Task: estimate the DFT-PBEsol result for PbSb2O6 (P-31m) (at 12 GPa).
Answer: relative volume change -10.11 %

Task: estimate the r2SCAN+U result for NiO (P63/mmc).
Answer: saturation magnetization 0.00 T and energy of the lowest non-ferromagnetic order relative to the ferromagnetic state -104 meV per magnetic atom

Task: estimate the DFT-PBEsol result for tetragonal Pt2Si (uniaxial [100] strain of +2.25%).
Answer: electronic density of states near the Fermi level (within about 0.2 eV) 0.264 states/eV per atom, average Fermi velocity 9.860 10⁵ m/s, free-carrier plasma energy averaged over all directions 7.116 eV, orientation-averaged ρλ product 10.86 10⁻¹⁶ Ω m², energy relative to the unstrained structure 4.102 meV per atom and uniaxial stress (+ tensile, − compressive) 3.602 GPa

Task: estimate the r2SCAN+rVV10 result for hexagonal Ba3IrN3 (P63/m).
Answer: ħω_p,max − ħω_p,min 3.02 eV

Q: What does DFT (r2SCAN) give for Ag3TaTe4 (P-43m)?
A: The E_form is -0.27 eV per atom.

Experimentally, CdSe (P63mc) at ambient pressure has a Debye temperature of 181 K.
Q: What does DFT-PBEsol give for wurtzite CdSe (P63mc) (P = 2 GPa)?
A: The θD from elastic constants is 168.4 K.

Task: estimate the r2SCAN+U result for Na2CrO4-type LiCoPO4.
Answer: mass density 3.89 g/cc

Task: estimate the DFT-PBE result for monoclinic CdZn3Se3Te (Cm) (uniaxial [010] strain of -2.4%).
Answer: volume per atom 26.6 A^3/atom

Q: What does r2SCAN give for a cubic BN crystal with 10^18.78 beryllium atoms per cubic centimeter, grown at a temperature of 900 °C and an anion share of 0?
A: The log10 of the hole concentration in cm⁻³ is 17.37, the log₁₀ of the concentration of compensating charges in cm⁻³ is 18.11 and the supersaturation of the dopant is 1.21 eV.

Q: What does DFT (r2SCAN) give for cubic SrCaSn6 (Fm-3m)?
A: The volume per atom is 27.5 A^3/atom.

Q: What does DFT-PBE give for tetragonal RuTaAl2 (I4/mmm)?
A: The electronic density of states near the Fermi level (within about 0.2 eV) is 0.939 states/eV per atom and the average Fermi velocity is 4.186 10⁵ m/s.

Q: What does DFT-PBEsol give for monoclinic BaGa2Ge4 (C2/m)?
A: The volume per atom is 24.4 A^3/atom.

In the lab, HfO2 (monoclinic, P21/c) shows a smallest direct gap of 5.61 eV (powder, 300 K, diffuse reflectance).
Q: What does GW (G0W0@PBE) give for cubic HfO2 (Fm-3m)?
A: The theoretical lowest direct band-gap energy E_dir is 5.405 eV.

Q: What does DFT-PBE give for CuIn2PS2 (I-4m2) (at 1.5 GPa) (remark: doubtful: the gap is so narrow that the bands may be crossed or inverted)?
A: The theoretical lowest direct band-gap energy E_dir is 0.021 eV.

Q: What does r2SCAN+rVV10 give for monoclinic Pb(N3)Cl (P21/m)?
A: The mass density is 5.64 g/cc, the formation energy with respect to competing phases is 267 meV per atom and the energy of cohesion is 3.96 eV per atom.

Q: What does DFT (r2SCAN) give for Cs3CuO3 (Imm2)?
A: The max. atomic moment is 0.76 Bohr magnetons, the saturation magnetization is 0.00 T and the energy of the lowest non-ferromagnetic order relative to the ferromagnetic state is -1 meV per magnetic atom.